Simulation summary

monoclinic Sr$_{2}$GaSn (P2$_{1}$/m) by DFT (r2SCAN) → elastic shear modulus 25.8 GPa, Young's modulus 62.3 GPa, Poisson ratio 0.21, calculated density 4.58 g/cm³, incompressibility K 35.3 GPa, elastic anisotropy (universal index) 0.16
monoclinic Cs$_{2}$KNa$_{2}$ReO$_{6}$ (C2/m) by r2SCAN shifted to the HSE06 gap → n$_{∞}$ 1.90, optical dielectric constant 3.63, RI at 589 nm 1.98, static electronic birefringence 0.042, birefringence Δn at 589 nm 0.049, V$_{d}$ 15
monoclinic Ti$_{2}$V$_{3}$C$_{4}$ (C2/m), N interstitial by DFT (r2SCAN) → binding energy for single-N insertion 2.62 eV, volume change on inserting one N atom 0.9 Å^3, change in total magnetization of the cell upon insertion of one N atom 0.00 μB
monoclinic In$_{5}$Se (C2/m) by DFT (r2SCAN) → 450 nm reflectance 69 %, 550 nm reflectance 70 %, 633 nm reflectance 69 %, 650 nm reflectance 70 %
sodalite-type Ca$_{4}$Al$_{6}$O$_{13}$ by DFT (r2SCAN) → average volume per atom 14.8 Å3/atom [measured: volume = 15.12 Å³/atom (diffraction)]
Sc4Mn2CH (Fd-3m), double counting: fixed, bands: pbesol, kelvin: 600 by PBEsol+DMFT at 600 K with a fixed double counting → magnetic-ion contribution to the states at the poorer edge of the DMFT gap (0 if there is no gap or a wide band sets it) 0.00 %
monoclinic PdSeO$_{3}$ (P2$_{1}$/m), H interstitial by r2SCAN+rVV10 with HSE06 band edges → (+/0) thermodynamic transition level above the valence band edge 1.16 eV, (+/0) thermodynamic transition level below the conduction band edge 1.69 eV, (0/-) thermodynamic transition level above the valence band edge 2.25 eV, (0/-) thermodynamic transition level below the conduction band edge 0.59 eV
bismuthinite (Bi$_{2}$S$_{3}$) (Pnma), S antisite on the Bi site, 4c site (0.01, 0.25, 0.17) by DD-RSH-CAM → (+/-) thermodynamic transition level above the valence band edge 1.05 eV, (+/-) thermodynamic transition level below the conduction band edge 0.88 eV